First-principles data

| crystal | space group | case | theory | remark | result | observed |
|---|---|---|---|---|---|---|
| chalcopyrite ZnGeN2 | - | - | HSE06 | - | calculated minimum direct band gap 3.04 eV | ZnGeN2 (beta-NaFeO2-type orthorhombic, Pna21): band gap = 3.4 eV (powder, UV-vis diffuse reflectance) |
| BaLa2Ti3O10 | Cmcm, #63 | - | HSE06 | - | calculated minimum direct band gap 3.65 eV | - |
| Li13Sn5 | P-3m1, #164 | - | r²SCAN | - | near-Fermi-level density of states (DOS, window half-width ≈ 0.4 eV) 0.176 states/eV per atom | - |
| K2Sn2Ge2O7 | P-3m1, #164 | - | r2SCAN with independent particles and HSE06's gap, at 589 nm | - | birefringence at 589 nm (if below the direct band gap) 0.144; sub-direct-gap refractive index n(589 nm) 1.97 | - |
| ordered Sc0.5In0.5N | P-4m2, #115 | +1% biaxial strain parallel to (001) | optB88-vdW | - | orientationally averaged effective hole mass (harmonic average) 1.146 m_e | - |
| Au2CuAl | I-4m2, #119 | - | PBEsol | without LO-TO splitting | highest phonon wavenumber at q = 0 (without LO–TO splitting) 227 cm-1 | - |
| YScO3 | Pnma | - | HSE06 | - | total magnetic moment per atom 0.00 μB per atom | - |
| ZrTi2C3 | Immm, #71 | - | PBEsol | - | elastic Debye temperature θ_D 819.0 K | - |
| CsCd4As2I3 | C2, #5 | - | r2SCAN+rVV10 | - | effective mass of electrons 0.12 m_e | - |
| Cr5GaGe2 | I4/mcm, #140 | double counting: fixed, kelvin: 600 | PBEsol+DMFT at 600 K with a fixed double counting | - | smaller of the magnetic-ion shares of the valence and conduction band edge states in DMFT, taken as 0 when no gap exists or a wide band sets it 0.0 % | - |
| Tl2CoBr4 | P21/m, #11 | - | r2SCAN+U+rVV10 | - | calculated bandgap 2.82 eV | - |
| CeNb3O9 | Pmmm, #47 | - | r²SCAN | - | calculated density 5.12 g cm⁻³; energy relative to competing phases 17 meV per atom; atomization energy per atom 6.86 eV atom⁻¹; density of states at the Fermi energy 0.10 per eV per atom | - |
| RbPt4Si | Cmcm, #63 | spin-paired calculation | r²SCAN | - | calculated bandgap 0.00 eV | - |
| Rb2TeI2Cl4 | C2/m, #12 | - | r2SCAN, of the electrons alone, at long wavelengths | - | birefringence δ 0.390; RI 1.979 | - |
| Sb2O3 | Ama2, #40 | - | the Bethe-Salpeter equation (on r2SCAN's bands) | - | BSE-calculated electron–hole binding energy of the lowest-lying spin-singlet exciton 0.473 eV; splitting between the lowest singlet and the lowest bright exciton 0.000 meV; exciton singlet–triplet splitting 532.3 meV | - |
| MgRh2Al | Fm-3m | - | r²SCAN | - | ΔE_f -0.89 eV atom⁻¹ | - |
| BAs | P63/mmc, #194 | ultrathin sheet, 3-layer slab | rev-vdW-DF2 | - | energy of cleavage 0.32 J m-2 | - |
| ordered Ge0.25Si0.75O2 | C2, #5 | neutral Si vacancy (V_Si) (site 2 of 2), 24 atoms per supercell, pure elements as reference | PET-OMat-S (machine-learned potential) | - | defect formation energy 15.27 eV | - |
| NaAuSe | Pnma, #62 | - | DD-r2SCANH with spin-orbit coupling | - | calculated bandgap 2.78 eV | - |
| AgInTeS | I212121, #24 | - | r2SCAN+rVV10, averaged at 300 K | - | average hole effective mass 0.98 m_e | - |
| BaSm2CoO5 | Immm | - | HSE06 | - | calculated density 7.37 g cm⁻³; energy relative to competing phases -7 meV per atom | - |
| Ti4InAlN2 | P-3m1, #164 | - | r²SCAN | - | calculated density 5.48 g cm⁻³; energy relative to competing phases 6 meV per atom; atomization energy per atom 5.53 eV atom⁻¹; density of states at the Fermi energy 0.45 per eV per atom | - |
| ordered In0.5Al0.5N | R3m, #160 | - | PET-OMAD-S (machine-learned potential) | - | Hill-averaged shear modulus G_H 72.88 GPa; Young's modulus (Voigt–Reuss–Hill average) 189.6 GPa; second-order elastic constant C11 265.5 GPa; second-order elastic constant C12 101.3 GPa; second-order elastic constant C13 90.09 GPa; second-order elastic constant C33 338.4 GPa | - |
| CsSeCN | P4mm, #99 | - | r2SCAN+rVV10 | - | V/N 29.3 Å3/atom | - |